Simulation summary

formula	space group	system	functional	remark	result	expt.
CaLa2Ni4Ga2	No. 12	cobalt replacing nickel (Co_Ni) (4-fold site), 1/12 substitution	r2SCAN	-	lattice constant a 10.26 Å; b 4.151 Å; c-axis lattice parameter 8.240 Å; avg. dopant–NN distance (4 neighbors) 2.583 Å; relative change in mean atomic volume -0.167 %	-
Zr2Mn3Si4	No. 14	-	r2SCAN	-	heat of formation -0.6 eV per atom	-
K4YNp3Se8	No. 166	-	r²SCAN+rVV10	-	mean atomic volume 30 Å³ per atom	-
zirconium disilicide contact to silicon(110), with interfacial Pd	-	-	r2SCAN	-	specific interfacial energy 0.81 J/m²	-
HgSnBi2	No. 225	under an applied pressure of 3 GPa	PBEsol	doubtful	DOS near EF (about ±0.2 eV) 0.634 states/eV per atom; average Fermi velocity 8.581 10⁵ m/s	-
RhCo3Al4	P4/mmm	-	HSE06	-	lowest zone-center optical phonon frequency (negative if imaginary) 121.2 cm⁻¹	-
barium orthoplumbate (101)/barium hexafluorotitanate (11-20)	-	-	r²SCAN+rVV10	-	work of separation per unit area 0.624 J/m²; shortest interfacial contact distance 2.44 Å; interface dipole potential -0.786 eV	-
Rb2Tb2NpS6	No. 12	-	HSE06	4f levels left out	computed Eg^dir 2.97 eV	-
Mn6FeCo	P4/mmm	-	r2SCAN	-	Drude plasma frequency 2.79 eV; rms electron group velocity at EF 3.39 ×10⁵ m/s; resistivity–mean free path product (ρλ) 23.0 ×10⁻¹⁶ Ω m²; minimum plasma energy ħω_p 2.42 eV; Drude plasma energy (maximum over directions) 3.40 eV; ρλ product along the best axis 15.5 ×10⁻¹⁶ Ω m²	-
InAl11O17	P63/mmc	at 600 K	r2SCAN	-	phononic part of the thermal conductivity 3.8 W m⁻¹ K⁻¹; isotopically pure κph 3.8 W m⁻¹ K⁻¹; phonon thermal conductivity κph in grains of size 100 nm 3.5 W m⁻¹ K⁻¹; phononic thermal diffusivity 1.1 mm²/s; ρc_v 3.42 MJ/(m³ K); mode-heat-capacity-weighted average anharmonic linewidth as a percentage of frequency 3.4	-
Cr23C6	No. 225	-	optB88-vdW	-	lattice constant a 10.534 Å	a = 10.63 Å (D8_4)
RbAuNpS3	No. 63	-	r²SCAN+rVV10	-	magnetization M 0.5 μB per atom	-
Ruddlesden-Popper Ba2ZrS4	-	-	r²SCAN with spin–orbit coupling	The undoped crystal's own electrons and holes change the coefficient by 10 μV/K or more up to 10¹⁹ per cm³ at 900 K, and the second set's often at heavier doping and lower temperature too. Those values, of which some even have their sign reversed, hang on the gap, and on giving electrons and holes the same relaxation time. r2SCAN usually makes a gap too narrow. HSE06 gives these bands a gap of 1.35 eV	number density of carriers of each sign without doping at 600 K 2.1e+16 per cm³; number density of carriers of each sign without doping at 900 K 7.5e+17 per cm³	-
BaMgZn2Al2	P-3m1	-	r2SCAN	-	rigidity modulus 28.2 GPa; tensile modulus 71.3 GPa; Poisson ratio (ν) 0.26; mass per unit volume 4.19 g cm⁻³; inverse volume compressibility 49.7 GPa; universal anisotropy 0.57	-
NaAm(CO3)2	Pmc21	-	r2SCAN	-	average Bader volume per Na atom 7.9 Å³; average Bader volume per Am atom 17.0 Å³; average Bader volume per C atom 3.3 Å³; average Bader volume per O atom 14.0 Å³	-
CoNi2Pt3Al6	No. 6	-	r2SCAN	-	DOS near EF (about ±0.4 eV) 0.439 states/eV per atom	-
CsRbAg2Br6	No. 123	ordered P4/mmm structure with 67% unlike-atom pairs	optB88-vdW	-	DOS near EF (about ±0.4 eV) 0.302 states/eV per atom	-
cubic strontium ferrate(IV)	-	under uniaxial strain of +3% in the [001] direction	PBEsol	-	lowest zone-center optical phonon frequency (negative if imaginary) 155.0 cm⁻¹	-
MgHfN2	R-3m	(10-10) surface, 3.7 Å film	HSE03	-	surface electron affinity 2.9 eV	-
La2MoO6	No. 142	-	MS-B86bl	-	computed largest energy gap near the Fermi level 3.008 eV; computed HOMO-LUMO gap 3.008 eV	optical gap = 3.65 eV (at an unstated temperature, by reflection spectroscopy, on a powder)
HoOF	R-3m	electrons	HSE06	-	900 K Seebeck coefficient when doped to 1e+18 carriers per cubic centimeter -755 μV/K; 900 K Seebeck coefficient when doped to 1e+19 carriers per cubic centimeter -556 μV/K; 900 K Seebeck coefficient when doped to 1e+20 carriers per cubic centimeter -358 μV/K; 900 K Seebeck coefficient when doped to 1e+21 carriers per cubic centimeter -162 μV/K	-
Sc4GeSiC2	No. 187	-	r2SCAN	-	N(EF) 0.17 per eV per atom	-
Rb3Al2Si2	No. 139	-	r²SCAN+rVV10	-	mean atomic volume 38 Å³ per atom	-
SeF	No. 1	-	r²SCAN+rVV10	-	mean atomic volume 20 Å³ per atom	-